DFT results

According to r2SCAN, TiMnH4 (space group P4/mmm) has a mass density of 4.31 g/cm³, an energy relative to the most stable decomposition products of 11 meV/atom, a cohesion energy of 3.16 eV per atom and a density of states at the Fermi energy of 0.23 per eV per atom.
At the r2SCAN level, La2CoSi (space group Amm2) shows a Weiss constant θ of 76 K.
At the r²SCAN+rVV10 level, Fm-3m ThSe(100) on I4/mmm Ba2SnO4(001) shows a minimum atom–atom distance between film and substrate of 2.20 Å and an interface dipole barrier of 2.19 eV.
According to r2SCAN, cubic plutonium(III) oxide has a Nv at 300 K of 1.7e+21 per cm³ and an energy offset ΔE to the next same-spin valence band of 0.00 eV.
As measured, C7H5IO2 (P21) at ambient pressure has a volume of 11.98 Å³/atom (153 K, diffraction). According to rVV10, C7H5IO2 (space group P21) (at 1.5 gigapascals) has a cell volume per atom of 11 Å^3/atom.
According to r²SCAN shifted to the HSE06 gap, ordered Ge0.5Si0.5 (space group C2/m) has a refractive index nb at 589 nm of 4.04, a refractive index for 589 nm light polarised parallel to the a-axis of 4.34 and a nc(589 nm) of 4.61.
According to r2SCAN, BaRu4Ge4 (space group I4/m) has a ρλ product along the least favorable axis of 24.4 ×10⁻¹⁶ Ω m².
At the r2SCAN level, RbInSiO4 (space group P31c) shows an n-type DOS effective mass of 0.49 m0, an effective DOS Nc (T = 300 K) of 8.5e+18 per cm³, a spacing of the two lowest CBs of 1.18 eV, an effective hole mass of 6.0 m0, a mh* (DOS) of 8.6 m0 and a Nv at 300 K of 6.3e+20 per cm³.